In2S3 (I41/amd): theory against experiment

Bulk modulus: calculated: r2SCAN meta-GGA 57 GPa; r2SCAN+rVV10 60 GPa | measured: 57 GPa (powder, 300 K, synchrotron X-ray diffraction in a diamond anvil cell); 63 GPa (powder, high-pressure X-ray diffraction)
Electronic dielectric constant: calculated: r2SCAN shifted to the HSE06 gap 6.26; r2SCAN meta-GGA 6.34 | measured: 6.5 (β, 300 K, n-type)
Heat capacity at 300 K: calculated: r2SCAN meta-GGA 116 J/(K mol In2S3) | measured: 118 J/(mol K) (heat capacity, 298.15 K)